Simulation summary

Formula & Space group & System & Method & Result & experiment \\
\hline
wurtzite GaP & P63mc & +2% biaxial strain in the (10-10) plane, other dimensions held & GW (G₀W₀@PBEsol) & calculated minimum direct energy gap 2.015 eV & GaP (P63mc): band gap 2.19 eV (nanostructure, film, 10 K, photoluminescence excitation) \\
hexagonal Hf$_{2}$Zr & P$\bar{6}$2m & - & DFT (r2SCAN) & mass per unit volume 10.91 g/cm^3; cohesive energy 6.13 eV per atom; N(E$_{F}$) 0.66 per eV per atom & - \\
BaMg2Cu3 & Cmmm & - & DFT (r2SCAN) & volume 20.9 Å³ per atom & - \\
tetragonal NaBaAgS$_{2}$ & I$\bar{4}$m2 & - & hybrid DFT (HSE06) & magnetic moment per atom 0.00 μB per atom & - \\